DFT results

| Formula | Symmetry | Case | Method | Remark | Formation energy per atom [eV per atom] | measured |
|---|---|---|---|---|---|---|
| Pt2Ag3Au3 | No. 71 | - | r2SCAN | - | 0.0 | - |
| rock-salt lithium bromide | No. 225 | - | r²SCAN+D4 | - | -1.7 | formation enthalpy -350.2 kJ/mol, or -1.815 eV/atom (298 K, thermochemical tables) |
| LiCu4In | No. 216 | - | PET-MAD-S 1.6 (machine-learned potential) | - | -0.1 | - |
| C16H24Br4N2Zn | No. 1 | - | r²SCAN+rVV10 | - | -0.2 | - |
| InAl3NAs3 | No. 156 | - | PBEsol | - | -0.2 | - |
| In5NPSb3 | Cm | - | SevenNet-l3i5 (machine-learned potential) | - | 0.0 | - |
| K3SmAs2S8 | C2/c | - | r²SCAN0 | - | -1.1 | - |
| LiScI4 | No. 10 | - | PET-OMAD-S+D3(BJ) (machine-learned potential) | - | -1.6 | - |
| MgZnGa6 | No. 123 | - | HSE06 | - | 0.0 | - |
| C20H12ClNO4S | No. 2 | - | r²SCAN+rVV10 | - | -0.2 | - |
| AgCu2GaS4 | No. 121 | - | r2SCAN | - | -0.4 | - |
| ScTi4Cu | No. 123 | - | HSE06 | doubtful: it includes the strain energy of another functional's geometry | 0.0 | - |
| Hf3ScN | No. 63 | - | PBEsol | - | -0.8 | - |
| La3S4 | No. 166 | - | optPBE-vdW | - | -2.2 | La3S4 (I-43d): formation enthalpy -401 kcal/mol (298 K) |
| KNaBa2Br6 | No. 146 | - | LDA | - | -2.3 | - |
| TaFeRuAl | No. 216 | - | r2SCAN | - | -0.5 | - |
| α-vanadium pentoxide | No. 59 | - | r²SCAN+rVV10 | - | -2.5 | formation enthalpy -370.6 kcal/mol (298.15 K) |
| YLuNb2O8 | P-1 | 2 + 2 superlattice | MACE-MPA-0+D3(BJ) (machine-learned potential) | - | -3.3 | - |
| Cu10HgZn4Ge4SiTe20 | No. 82 | - | HSE06 | - | -0.3 | - |
| Y2PdPt2 | P4/mbm | - | r2SCAN | - | -1.1 | - |
| C8H6O2 | No. 14 | - | r²SCAN+D3(BJ) | - | -0.2 | - |
| Ba2ZrRuO6 | Fm-3m | - | r2SCAN | - | -2.8 | - |
| MgGeS3 | No. 12 | - | r²SCAN+rVV10 | - | -0.9 | - |
| MgIrRhAl | F-43m | - | PET-OMat-S (machine-learned potential) | - | -0.8 | - |